Compound, Symmetry, System, Method, Volume [Å³ per atom], lab value
Y3Mg3Pt2Au, P-62m, -, DFT (r2SCAN), 21.6, -
AlGeTe3, R-3, -, r2SCAN+D4, 29.8, -
Ta2Sn2S7Se, P3m1, -, r2SCAN+D3(BJ)-ATM+SOC, 21.8, -
Ce3ONSe2, C2/m, -, DFT (r2SCAN), 22.8, -
SrLuCuS3, Cmcm, -, DFT (r2SCAN), 21.1, "volume 21.15 Å³/atom (298 K, diffraction)"
CdTiO3, Pnma, -, DFT-PBEsol, 10.9, CdTiO3 (Pna21): volume 11.03 Å³/atom (diffraction)
CoAuNi, I4mm, -, SCAN+rVV10, 12.7, -
NaCdMnCl5, C2/c, -, r2SCAN+U+rVV10, 25.5, -
BaAlBi2, P4/nmm, -, r2SCAN+rVV10, 34.7, -
Si2CGe, Fmm2, -, DFT (r2SCAN), 16.4, -
V5Ru3, P4/mmm, +0.75% biaxial strain in the (001) plane, r2SCAN+SOC, 13.4, -
ordered In0.25Ga0.75P, P-4m2, -, MACE-MPA-0 (machine-learned potential), 22.3, -
HfTaV2Ge2, P4mm, -, DFT (r2SCAN), 15.7, -
Ti4Cr2Zn3C3, C2/c, -, DFT (r2SCAN), 12.7, -
Lu3Sc, P63/mmc, -, DFT (r2SCAN), 28.2, -
Rb2AuI, Fm-3m, -, SevenNet-l3i5 (machine-learned potential), 42.0, -